DFT results

As measured, LiCoO2 (R-3m) has a thermal conductivity of 4 W/(m K) (polycrystal, 280 K, steady-state). At the Boltzmann equation in r²SCAN+U level, layered LiCoO2 (temperature: 300) shows an orientation-averaged phonon thermal conductivity at room temperature from r²SCAN+U Boltzmann transport calculations of 30.32 W/m·K.
According to isotropic Eliashberg theory in PBEsol, the barium rhodium germanide Ba2RhGe (Amm2) has a superconducting transition temperature from isotropic Eliashberg theory of 2.2 K.
According to r²SCAN with the coupling to phonons, intermetallic SrPtCd (Pnma) has a γ (r2SCAN) of 2.94 mJ/(mol K²).
At the r2SCAN meta-GGA level, the cesium thallium oxide CsTlO2 (R-3m) shows a static dielectric constant κ of 16.4.
According to HSE (25% exact exchange in Si, 33% in Ge), silicon grown at 1200 °C under a hydrogen partial pressure of 10^−3 bar with gallium and tin concentrations of 10^20.4 and 10^20 cm⁻³ respectively has an acceptor ionization energy of 0.0513 eV.
According to r2SCAN meta-GGA, the (111) surface of Li3Pd (Fm-3m) has a vacuum work function of 2.93 eV.
According to r²SCAN+rVV10, K2Al2As2O7 (P6_3mc) has a crystal density of 3.11 g/cm^3, an energy relative to competing phases of 13 meV per atom and an E_coh per atom of 5.07 eV atom⁻¹.
At the r2SCAN meta-GGA level, intermetallic RuIrPtCu (P3m1) shows a volume of 13.9 A^3/atom.
According to r²SCAN+U, P2-NaCoO2 (P63/mmc) has a volume of 9.3 A^3/atom.
At the r²SCAN+rVV10 level, the hafnium tin selenide Hf3Sn2Se8 (R-3m) shows an exfoliation energy per unit area of 16.8 meV Å⁻².
According to r2SCAN meta-GGA, the iron zinc carbide Fe3ZnC (R-3m) has a site magnetic moment (max.) of 2.42 Bohr magnetons, a μ_0M_s of 0.00 T, a magnitude of the spin polarisation of the Fermi-level density of states of 0.0 % and a ferromagnetic stabilization energy relative to the lowest competing magnetic order of -96.4 meV per magnetic atom.
At the r2SCAN meta-GGA level, La2AuN2Br (Cmmm) shows a crystal density of 7.56 g/cm^3, an E_coh per atom of 4.89 eV atom⁻¹ and a density of states at the Fermi energy of 0.02 per eV per atom.
At the DFT (PBEsol) level, the cobalt zirconium silicide Co2ZrSi2 (I4/mmm) shows a volume of 13.2 A^3/atom.
At the PBE+D3(BJ) level, a 2D sheet of niobium selenide NbSe2 (P6_3/mmc) (3-layer slab) shows a cleaving energy of 0.70 J m-2.
According to DFT (PBE), the gallium vanadium sulfide GaV4S8 (R3m) has a crystal density of 3.86 g/cm^3, an energy relative to competing phases of -2 meV per atom and an E_coh per atom of 4.67 eV atom⁻¹.
At the r2SCAN meta-GGA level, the potassium gallium telluride K2Ga3Te4 (C2/m) shows a net magnetic moment μ of 0.00 μ_B/atom.
According to r²SCAN, quasi-harmonic to first order, the zirconium iridium nitride Zr5Ir3N (P6_3/mcm) has a mean linear thermal expansion coefficient at room temperature from r2SCAN of 9.4 10⁻⁶/K, an average linear thermal expansion coefficient from 300 to 1000 K calculated with r2SCAN of 9.9 10⁻⁶/K, a r2SCAN Grüneisen parameter γ at room temperature of 2.32 and a r2SCAN thermal pressure coefficient at room temperature of 5.30 MPa/K.
At the an independent-particle absorption spectrum (r²SCAN+rVV10, shifted to HSE06's gap) level, the cesium oxide Cs2O (P2_1/c) (gap: HSE06, wavelength: 405, thickness: 500) shows a computed absorption onset relative to the band gap of 0.54 eV, a polarization anisotropy of the absorption onset of 0.16 eV, a linear absorption coefficient at a wavelength of 405 nm of 3.03 per μm, a maximum theoretical power conversion efficiency (PCE) of a solar absorber layer 500 nm thick of 5.5 %, a refractive index n (λ = 405 nm) of 2.60 and a 405 nm birefringence of 0.465.
At the PBEsol with the coupling to phonons level, the platinum tin phosphide Pt5SnP (P4/mmm) shows a Sommerfeld coefficient of 8.54 mJ/(mol K²).
Experiment gives SiO2 (amorphous, fused silica) a band gap of 8.9 eV. According to GW (G₀W₀@PBE), ideal β-cristobalite SiO2 has a computed energy band gap of 8.48 eV.
Experiment gives NaInSe2 (R-3m) a = 3.972, c = 20.89 Å (CsCl2I type). According to DFT (PBEsol), NaInSe2 (R-3m) has a lattice parameter a of 3.969 Å, a lattice parameter c of 20.86 Å, a crystal density of 5.178 g/cm^3, an average nearest-neighbor distance of 2.821 Å, a d_min(In–first shell) of 2.761 Å and a longest In–neighbour distance in the first coordination sphere of 2.761 Å.
Experimentally, unstrained ZnS (P63mc) has a hole mass of 1.4 m_e (along c, top). According to DFT (PBEsol), wurtzite ZnS (P6_3mc) ((0001) in-plane biaxial strain of +3%, no out-of-plane cell relaxation) has a reciprocal of the direction-averaged inverse hole effective mass of 0.387 m0, a strain energy of 17.39 meV per atom and a mean in-plane normal stress in the tension-positive convention of 4.926 GPa.
According to r2SCAN meta-GGA, the lithium scandium hafnium carbide LiSc2HfC2 (P6_3/mmc) has a formation enthalpy of -0.62 eV atom⁻¹.
At the DFT-LDA level, a 2D sheet of BN (P-6m2) (2-layer slab) (remark: doubtful) shows a VBM depth below vacuum of 6.13 eV.
According to r2SCAN meta-GGA, EuBe2(BO3)2 (P-1) (remark: the magnetic order is undecided) has a site magnetic moment (max.) of 6.79 Bohr magnetons, a μ_0M_s of 0.72 T and a ferromagnetic stabilization energy relative to the lowest competing magnetic order of 0.0 meV per magnetic atom.
As measured, LaH2 (Fm-3m) has a density of 5.14 g/cm³ (fcc). At the r²SCAN+rVV10 level, fluorite-type LaH2 shows a crystal density of 5.20 g/cm^3, an energy relative to competing phases of -16 meV per atom, an E_coh per atom of 3.72 eV atom⁻¹ and a density of states at the Fermi energy of 0.30 per eV per atom.
According to r²SCAN, of the electrons alone, at long wavelengths, KPF6 (R-3) has a birefringence of 0.011 and a refractive index (RI) of 1.384.
According to r2SCAN meta-GGA, the scandium osmium antimonide Sc5OsSb3 (P6_3/mcm) has a net magnetic moment μ of 0.17 μ_B/atom.
At the r²SCAN+rVV10, averaged at 300 K level, SnAs2S (P21/m) shows an average hole effective mass of 0.67 m0.
At the vdW-DF-cx level, NaBaTeCl (P4/nmm) shows a formation enthalpy of -1.81 eV atom⁻¹.
According to PBE, AlInAs2 on InAs at +0% strain, cation first (remark: positive if it keeps its carrier in the second material) has an offset between the valence band maxima of 0.0433 eV and a conduction band edge offset of 0.603 eV.
At the DFT (PBE) level, Ge3C2 (Cm) shows a volume of 14.2 A^3/atom.